formula; symmetry; case; theory; remark; result; observed
SrLaMg4Pt2; #38; -; r2SCAN; -; "reflectivity (450 nm) 52 %; reflectivity (550 nm) 59 %; reflectivity (633 nm) 60 %; reflectivity (650 nm) 59 %"; -
a-Al2O3–HfO2–Lu2O3 (63.8 mol% Al2O3, 27.6 mol% HfO2, 8.6 mol% Lu2O3); -; -; r2SCAN+rVV10; a learned potential made the glass; "high-frequency dielectric constant ε∞ 3.18; static permittivity εs 10.9"; -
Ba7LuAl16O32; P1; -; r2SCAN; -; cell volume per atom 14.8 Å3/atom; -
C4H6N10; #14; -; r2SCAN+rVV10; -; "2p-projected electron count per C site in the occupied bands 1.9; occupied C 2p band centre relative to the VBM -6.66 eV; 1s-projected electron count per H site in the occupied bands 0.5; occupied H 1s band centre relative to the VBM -8.49 eV; 2p-projected electron count per N site in the occupied bands 3.6; occupied N 2p band centre relative to the VBM -5.36 eV"; -
ordered CuGa0.5Al0.5S2; #121; -; r2SCAN; -; "main component Vzz of the EFG tensor at S 6.85 ×10²¹ V/m²; EFG asymmetry (S) 0.93; S quadrupolar coupling constant CQ (absolute value) 11.5 MHz; frequency of the uppermost S NQR line 6.52 MHz"; -
In2MoO4(TeO3)2; #14; Sn substitutional on In (Sn_In), 4e Wyckoff site, (x, y, z) = (0.18, 0.74, 0.13); r2SCAN+rVV10 with HSE06 band edges; -; "donor level (0/+) above Ev 2.94 eV; donor level (0/+) below Ec 0.98 eV"; -
EuMg2Bi2; #164; -; r2SCAN+U; -; average spin moment ms per Eu site including the moments it induces 6.98 μ_B; -
Mg2Pd2In; P4/mbm; -; r2SCAN; -; "elastic stiffness constant C11 133 GPa; elastic stiffness constant C12 79.5 GPa; elastic stiffness constant C13 77.5 GPa; elastic stiffness constant C33 83.6 GPa; elastic stiffness constant C44 46.7 GPa; elastic stiffness constant C66 25.2 GPa"; -
4H-SiC; P63mc; +2.4% uniaxial strain along [11-20]; r2SCAN; -; theoretical Eg 2.34 eV; unstrained SiC (4H, P63mc): band gap 3.2 eV (scanning tunnelling spectroscopy)
TiTe3; #63; -; r2SCAN+rVV10; -; theoretical band gap with SOC 0.00 eV; -
In2Mo15Se19; #167; -; r2SCAN; -; "5s-projected electron count per In site in the occupied bands 1.9; occupied In 5s band center relative to the Fermi level -3.52 eV; 5p-projected electron count per In site in the occupied bands 0.9; 4d-projected electron count per Mo site in the occupied bands 5.2; occupied Mo 4d band center relative to the Fermi level -2.41 eV; 4p-projected electron count per Se site in the occupied bands 4.4"; -
Rb7Li5Cd3Mn2Fe2Se14; F222; -; r2SCAN+rVV10; -; magnetization M 0.00 μB/atom; -
Li5VO(PO4)2; #72; -; r2SCAN+U; -; ΔEf -2.59 eV per atom; -
Sr2NCl; #166; electrons in the conduction band; r2SCAN with spin–orbit coupling; -; "Seebeck coefficient α for a doping density of 1e+18/cm³ at 900 K -671 μV/K; Seebeck coefficient α for a doping density of 1e+19/cm³ at 900 K -473 μV/K; Seebeck coefficient α for a doping density of 1e+20/cm³ at 900 K -279 μV/K; Seebeck coefficient α for a doping density of 1e+21/cm³ at 900 K -113 μV/K"; -
BaSrRh4Sn2; P-6m2; -; r2SCAN; -; "Sr quadrupolar coupling constant CQ (absolute value) 71.4 MHz; frequency of the uppermost Sr NQR line 11.9 MHz; main component Vzz of the EFG tensor at Sn 19.7 ×10²¹ V/m²; EFG asymmetry (Sn) 0.00"; -
cubic GaP (111)B on cubic AlAs (111)A, fit 3; -; -; HSE06; not checked against measurements; "band offset VBM(GaP) − VBM(AlAs) -0.03 eV; band offset CBM(GaP) − CBM(AlAs) 0.21 eV"; -